With r2SCAN+rVV10, we obtain for cesium strontium iodide [R-3] a ΔHf of -1.86 eV/atom.
With r²SCAN, we obtain for Ga2InRu [P4_2/mnm] a ΔHf of -0.29 eV/atom.
With r²SCAN, we obtain for Bi2GeO8W [I-4] a ΔHf of -1.79 eV/atom.
With r2SCAN+rVV10, we obtain for Br5Na2Pd [P1] a ΔHf of -1.03 eV/atom.
Calculations on BaLaScO4 [P21] with r²SCAN yield a ΔHf of -3.52 eV/atom.
With r²SCAN, we obtain for GeKP [P6_3mc] a ΔHf of -0.38 eV/atom.
Calculations on AuSnY [P6_3mc] with GGA-PBE yield a ΔHf of -0.84 eV/atom.
With GGA-PBE, we obtain for PbS2Sn [P4/mmm] a ΔHf of -0.47 eV/atom.
Calculations on CaHgO2 [R-3m] with r²SCAN yield a ΔHf of -1.92 eV/atom.
Calculations on KCaCoH6 [F-43m] with r²SCAN yield a ΔHf of -0.43 eV/atom.
Calculations on Cr2O6V [P4_2/mnm] with r²SCAN yield a ΔHf of -2.36 eV/atom.
Calculations on HgO2Tl2 [R-3m] with r2SCAN+rVV10 yield a ΔHf of -0.59 eV/atom.
Calculations on B2BaO5Sr [P4/nbm] with r²SCAN yield a ΔHf of -2.96 eV/atom.
Calculations on NaLiO2 [P63/mmc] with r²SCAN yield a ΔHf of -1.39 eV/atom.
Calculations on LaBiAs [P4/nmm] with r²SCAN yield a ΔHf of -1.13 eV/atom.
With r²SCAN, we obtain for ClCsF2 [I4/mcm] a ΔHf of -1.82 eV/atom.
Calculations on LaNi2GeP [I4mm] with r2SCAN+rVV10 yield a ΔHf of -0.91 eV/atom.
With LDA, we obtain for CTaV [P3m1] a ΔHf of -0.52 eV/atom.
With GGA-PBE, we obtain for GeO2 [I-4] a ΔHf of -1.53 eV/atom. In experiments on GeO2 (phase not stated), the formation enthalpy is -538 kJ/mol, or -1.86 eV/atom (298 K).
With AM05, we obtain for InN2Sc [P4/nmm] (remark: doubtful: it includes the strain energy of another functional's geometry) a ΔHf of -1.01 eV/atom.
With LDA, we obtain for LiSe [P6_3/mmc] a ΔHf of -0.90 eV/atom.
With GGA-PBE, we obtain for As2GaIn2P [I-4m2] a ΔHf of -0.27 eV/atom.
With r²SCAN, we obtain for GdIr4Pa [F-43m] a ΔHf of -0.80 eV/atom.
Calculations on Al2BPt5 [I-42m] with r²SCAN yield a ΔHf of -0.66 eV/atom.
With r²SCAN, we obtain for Na2GeRuO6 [P1] a ΔHf of -1.52 eV/atom.
With r²SCAN, we obtain for Cd3Tb [P6_3/mmc] a ΔHf of -0.34 eV/atom.
Calculations on Ga4In4SSe7 [P3m1] with PBEsol+D3(BJ) (remark: doubtful: it includes the strain energy of another functional's geometry) yield a ΔHf of -0.47 eV/atom.
With GGA-PBE, we obtain for NiCrF6 [R-3] a ΔHf of -2.19 eV/atom.
Calculations on KTe3 [Pmmn] with r2SCAN+rVV10 yield a ΔHf of -0.45 eV/atom.
With r2SCAN+rVV10, we obtain for Na4P2S7 [Fmm2] a ΔHf of -0.87 eV/atom.
Calculations on KRb2Se4Ta [I-42m] with r²SCAN yield a ΔHf of -1.32 eV/atom.
Calculations on lithium fluoroborate [I4_1/amd] with r2SCAN+rVV10 yield a ΔHf of -3.17 eV/atom. In the lab, LiBF4 (P3121) shows a formation enthalpy of -1843 kJ/mol (298.15 K, National Bureau of Standards critical evaluation of thermochemical measurements).